formula, space group, system, theory, result, lab value
carbon oxysulfide, R3m, -, rVV10, elastic constant C33 38.35 GPa; elastic constant C44 2.62 GPa; Poisson's ratio (Hill average) 0.286, -
Ru3Mo4, I4/mmm, on the lattice of W3Mo4, PBEsol, elastic constant C33 218.8 GPa; elastic constant C44 65.49 GPa; Poisson's ratio (Hill average) 0.397; longitudinal speed of sound in a polycrystal 5.043 km/s; transverse speed of sound in a polycrystal 2.084 km/s; elastic Debye temperature 281.7 K, -
V3AuCu, I4mm, -, PBEsol, "elastic constant C33 277.7 GPa; elastic constant C44 60.84 GPa; Drude plasma energy (mean over directions) 3.723 eV; Drude plasma energy (in the basal plane) 3.997 eV; Drude plasma energy (along c) 3.105 eV; resistivity times mean free path, ρλ (mean over directions) 10.43 10⁻¹⁶ Ω m²", -
GdLiO2, R-3m, -, PBEsol, elastic constant C33 206.4 GPa; elastic constant C44 0.66 GPa; largest spin moment on one atom 6.855 μB; Poisson's ratio (Hill average) 0.403, -
CaNiRuGe2, I-4m2, -, PBEsol, "elastic constant C33 167.9 GPa; elastic constant C44 62.39 GPa; Drude plasma energy (mean over directions) 3.988 eV; Drude plasma energy (in the basal plane) 3.672 eV; Drude plasma energy (along c) 4.554 eV; resistivity times mean free path, ρλ (mean over directions) 16.97 10⁻¹⁶ Ω m²", -
La3In2Ga, P-3m1, -, PBEsol, elastic constant C33 112.2 GPa; elastic constant C44 21.04 GPa; Poisson's ratio (Hill average) 0.315; longitudinal speed of sound in a polycrystal 3.515 km/s; transverse speed of sound in a polycrystal 1.829 km/s; elastic Debye temperature 200.1 K, -
Mg2RuAg, P4/mmm, -, HSE06, elastic constant C33 147.1 GPa; elastic constant C44 70.57 GPa; highest zone-centre vibration of the computed cell 313.5 cm⁻¹; Poisson's ratio (Hill average) 0.265; longitudinal speed of sound in a polycrystal 5.139 km/s; transverse speed of sound in a polycrystal 2.906 km/s, -
Ca2CuO3, Immm, -, MS2, elastic constant C33 271 GPa; elastic constant C44 110 GPa; elastic constant C66 41.3 GPa, -
Sc4PtAu2Ga, R-3m, -, r2SCAN, elastic constant C33 193.4 GPa; elastic constant C44 37.88 GPa; Poisson's ratio (Hill average) 0.340; longitudinal speed of sound in a polycrystal 4.269 km/s; transverse speed of sound in a polycrystal 2.103 km/s; elastic Debye temperature 264.2 K, -
dysprosium orthovanadate, I41/amd, -, vdW-DF3-opt2, elastic constant C33 316 GPa; elastic constant C44 46.6 GPa; elastic constant C66 17.1 GPa, C66 = 15 GPa
rock-salt LaS, Fm-3m, -, HSE06+D3, elastic constant C33 244 GPa; elastic constant C44 22.3 GPa; elastic constant C66 22.3 GPa, -
Zr5Zn2C3, R-3m, -, r2SCAN, elastic constant C33 194.3 GPa; elastic constant C44 40.71 GPa; Poisson's ratio (Hill average) 0.278; longitudinal speed of sound in a polycrystal 5.812 km/s; transverse speed of sound in a polycrystal 3.222 km/s; elastic Debye temperature 421.2 K, -
zirconium silicon sulfide, P4/nmm, -, HSE06+D3, elastic constant C33 278 GPa; elastic constant C44 104 GPa; elastic constant C66 157 GPa, -
SrRh3Zn2, P6/mmm, -, HSE06, elastic constant C33 230.9 GPa; elastic constant C44 58.31 GPa; Poisson's ratio (Hill average) 0.309; longitudinal speed of sound in a polycrystal 4.788 km/s; transverse speed of sound in a polycrystal 2.519 km/s; elastic Debye temperature 322.9 K, -
SrMg3Pd2, P6/mmm, -, PBEsol, "elastic constant C33 113.9 GPa; elastic constant C44 34.50 GPa; Drude plasma energy (mean over directions) 5.419 eV; Drude plasma energy (in the basal plane) 4.571 eV; Drude plasma energy (along c) 6.805 eV; resistivity times mean free path, ρλ (mean over directions) 13.56 10⁻¹⁶ Ω m²", -
zinc-blende aluminium antimonide, -, -, r²SCAN+D4, elastic constant C33 87.5 GPa; elastic constant C44 41.7 GPa; elastic constant C66 41.7 GPa, "C44 = 40.76 GPa (single crystal, 298 K)"
ZnInAl, P4/nmm, -, r2SCAN, elastic constant C33 100.6 GPa; elastic constant C44 18.83 GPa; Poisson's ratio (Hill average) 0.364; longitudinal speed of sound in a polycrystal 3.802 km/s; transverse speed of sound in a polycrystal 1.758 km/s; elastic Debye temperature 220.8 K, -
TiCu4Al3, I4/mmm, -, PBEsol, elastic constant C33 139.1 GPa; elastic constant C44 68.30 GPa; Poisson's ratio (Hill average) 0.351; longitudinal speed of sound in a polycrystal 5.663 km/s; transverse speed of sound in a polycrystal 2.711 km/s; elastic Debye temperature 384.5 K, -